DFT results

Formula  Symmetry  Functional  Remark  B/G ratio  Longitudinal wave velocity [km s⁻¹]  Shear wave velocity [km s⁻¹]  Average elastic wave velocity vm [km s⁻¹]  ΘD [K]  Minimum lattice contribution to the thermal conductivity [W/mK]  experiment
LaMgPd2Zn2  P-3m1  DFT-r2SCAN  metallic, and in good metals electrons carry most of the heat  2.82  4.20  2.06  2.31  256  0.64  -
Y3IrO  Cmcm, no. 63  DFT-r2SCAN  metallic, and in good metals electrons carry most of the heat  2.52  4.51  2.30  2.57  281  0.68  -
YPtCuAl2  I4mm, no. 107  DFT-r2SCAN  metallic, and in good metals electrons carry most of the heat  3.55  4.63  2.10  2.36  270  0.72  -
Pd3CuGa  Cmcm, no. 63  DFT-r2SCAN  metallic, and in good metals electrons carry most of the heat  3.34  4.75  2.19  2.47  306  0.88  -
V4Pt5Zn  P4/mmm, no. 123  DFT-r2SCAN  metallic, and in good metals electrons carry most of the heat  1.80  5.04  2.85  3.17  390  1.0  -
CeNi2Al3  P6/mmm  DFT-r2SCAN  metallic, and in good metals electrons carry most of the heat  1.48  6.13  3.65  4.04  476  1.2  -
La2NiSi3  Fmmm, no. 69  DFT-r2SCAN  metallic, and in good metals electrons carry most of the heat  1.46  5.73  3.43  3.80  409  0.92  -
VCrIrPt  Pmmm  DFT-r2SCAN  metallic, and in good metals electrons carry most of the heat  1.69  5.26  3.03  3.36  416  1.1  -
Ti3NiIr2In2Ga  Amm2  DFT-r2SCAN  metallic, and in good metals electrons carry most of the heat  2.08  5.18  2.80  3.13  371  0.95  -
4H-NbSe2  -  r²SCAN+rVV10  metallic, and in good metals electrons carry most of the heat  1.70  3.60  2.07  2.30  243  0.54  NbSe2 (layered hexagonal, P63/mmc): Debye temperature 224 K (single crystal, calorimetric, specific heat)
SrCaZnGa  Amm2  DFT-r2SCAN  metallic, and in good metals electrons carry most of the heat  1.87  3.73  2.08  2.32  226  0.47  -
SrTaO2N  Pmc2_1, no. 26  DFT-r2SCAN  -  1.71  6.11  3.50  3.89  489  1.3  -
Ba2Bi2O2Se3  C2/m, no. 12  r²SCAN+rVV10  -  1.75  3.37  1.92  2.13  214  0.45  -
FePt  C2/m, no. 12  DFT-r2SCAN  metallic, and in good metals electrons carry most of the heat  3.28  4.36  2.03  2.28  282  0.81  FePt (L1_0, P4/mmm): Debye temperature 340 K (correlated Debye model)
Mg3RhIn3  P63/mmc  DFT-r2SCAN  metallic, and in good metals electrons carry most of the heat  2.17  3.81  2.04  2.27  246  0.58  -
Mg3PtGa3  C2/m, no. 12  DFT-r2SCAN  metallic, and in good metals electrons carry most of the heat  2.22  4.04  2.14  2.39  271  0.67  -
chalcopyrite CdGeAs2  I-42d, no. 122  r²SCAN+rVV10  -  2.08  4.34  2.35  2.63  268  0.59  longitudinal speed of sound 3.78 km/s, Debye temperature 257 K (chalcopyrite, 4.2 K, from elastic constants)
InAs3  R-3m, no. 166  DFT-r2SCAN  metallic, and in good metals electrons carry most of the heat  2.33  3.58  1.87  2.09  217  0.50  -
Ta4NiP  I422, no. 97  DFT-r2SCAN  metallic, and in good metals electrons carry most of the heat  1.67  5.46  3.15  3.50  418  1.1  -
Sr2Ag7Sn  P-4m2, no. 115  DFT-r2SCAN  metallic, and in good metals electrons carry most of the heat  5.48  3.11  1.19  1.35  140  0.37  -
SrRh2  Fd-3m  DFT-r2SCAN  metallic, and in good metals electrons carry most of the heat  2.87  4.49  2.19  2.46  275  0.69  Debye temperature 250 K (cubic Laves phase C15 (MgCu2 type), ceramic, calorimetric, specific heat)
FeAsO  P2_1/c, no. 14  DFT-r2SCAN  metallic, and in good metals electrons carry most of the heat  2.31  5.07  2.66  2.97  375  1.0  -
Ag2BiGaS4  Pmn2_1, no. 31  DFT-r2SCAN  -  3.59  3.45  1.56  1.76  181  0.44  -
C12H14CoLiN10O2  C2/c, no. 15  r²SCAN+rVV10  -  2.79  4.27  2.10  2.36  314  0.94  -